Computed values

1. MgPdAgZn (F-43m): r2SCAN meta-GGA permittivity at 633 nm (ε1) -14, permittivity at 633 nm (ε2) 1.6
2. Fe2O6W (R3m): r2SCAN, by a search for non-collinear orders net moment with spins free to turn 0.00 μB per formula unit
3. AlCdIr2 (P4/mmm), on the lattice of Ir2ZnAl: r2SCAN meta-GGA lowest optical phonon at the zone centre (negative if imaginary) 128.4 cm⁻¹
4. NiO6Pt2Rb2 (C2/m): r2SCAN+U hole mass (at 4° from a) 3.8 m_e, hole mass (along b) 4.7 m_e, hole mass (at 4° from the normal to the ab plane) 16 m_e
5. Ba2In2PSn2 (C2/m): r2SCAN meta-GGA bulk modulus 31 GPa
6. GdO4Ta (Cmc21): r2SCAN meta-GGA energy above hull 70 meV/atom, cohesive energy 7.33 eV/atom, density 8.42 g/cm³, formation energy with spin-orbit coupling -3.439 eV/atom
7. amorphous Zn51Si30W19 oxide: r2SCAN+rVV10 (remark: a learned potential made the glass) harmonic heat capacity (500 K) 0.551 J/(g K), harmonic heat capacity (600 K) 0.575 J/(g K)
8. SnSr2 (Fm-3m): r2SCAN meta-GGA volume 43 Å³ per atom [experiment: SnSr2 (Pnma): volume 37.95 Å³/atom (diffraction)]
9. NTi3Zn (Cmcm): PBEsol+DMFT at 600 K with a fixed double counting, paramagnetic paramagnet's gap by DMFT 0.0 eV, mass enhancement by DMFT 1.18, electronic heat capacity coefficient γ by DMFT, per formula unit 11.1 mJ/(mol K²), largest instantaneous local moment along one axis by DMFT 1.62 μB, paramagnet's largest lasting local moment along one axis by DMFT 0.15 μB
10. In_Si at the NiSi(101)/Si(111) interface, 1.95×10¹⁴ per cm²: HSE06 hybrid DFT (remark: an idealized interface; the same calculation in r2SCAN failed its lab check) energy relative to the main interface site (in place of Si, in the interior of Si) 1.60 eV, energy relative to the main interface site (in place of Si, in the third atomic layer of Si) 1.26 eV, energy relative to the main interface site (in place of Si, in the first atomic layer of NiSi) 0.00 eV, energy relative to the main interface site (in place of Si, in the interior of NiSi) 1.01 eV
11. Ga3PdSn (P21/m), (010) surface plane, 3.9 Å film: r2SCAN meta-GGA surface energy 0.6 J/m²
12. AsNb (I41md), +1.5% shear strain between [100] and [001]: HSE03 energy relative to the unstrained cell 0.902 meV/atom, shear stress 1.237 GPa
13. epsilon-GaSe, temperature: 300: HSE06+D3 lattice thermal conductivity along c at 300 K by the Boltzmann equation in HSE06 2.63 W/(m K) [experiment: thermal conductivity 2 W/(m K) (single crystal, along c, 300 K, read from curves of Guseinov & Rasulov 1966)]
14. Al2Ga4SbPAs4 (Cm): PBEsol+D3(BJ) hole mass (harmonic mean over directions) 0.138 m_e
15. HfZr2W3N6 (P3): BEEF-vdW volume 12 Å³ per atom
16. GaMoNb3 (Imma): r2SCAN meta-GGA colour CIELAB (L*) 84, colour CIELAB (a*) -1, colour CIELAB (b*) 5, colour CIELAB (C*) 5